First-principles data

HgSeSO₇ (P2₁, No. 4) / r2SCAN / average volume per atom: 16.2 A^3/atom
Ba2SbTe2F3 (Pmn21), no spin / rev-vdW-DF2 / average volume per atom: 26.9 A^3/atom
magnesium telluride (MgTe) (F-43m, No. 216) / r2SCAN / average volume per atom: 33.7 A^3/atom [measured: MgTe (P63mc): volume 32.42 Å³/atom (diffraction)]
Hg₂NI (Fd-3m, No. 227) / r²SCAN+rVV10 / average volume per atom: 26.4 A^3/atom
PbSrHfTiO₆ (Pmm2, No. 25) / PBEsol / average volume per atom: 13.2 A^3/atom
AsP (C2/m) / r²SCAN+rVV10 / average volume per atom: 21.6 A^3/atom
4H-metallic silver (P6₃/mmc, No. 194) / PBE / average volume per atom: 17.8 A^3/atom [measured: volume 18.04 Å³/atom (diffraction)]
Cs3S5 (P1) / r²SCAN+rVV10 / average volume per atom: 33.9 A^3/atom
KNiTaS₃ (Cmcm, No. 63) / PBE / average volume per atom: 20.1 A^3/atom
Li (Im-3m) / PBEsol / average volume per atom: 20.3 A^3/atom [measured: volume 21.61 Å³/atom (293 K, diffraction)]
Cs3SbO3 (P213) / r2SCAN / average volume per atom: 27.9 A^3/atom [measured: volume 27.24 Å³/atom (293 K, diffraction)]
TiRhAl₂ (P4/mmm, No. 123) / r2SCAN / average volume per atom: 14.7 A^3/atom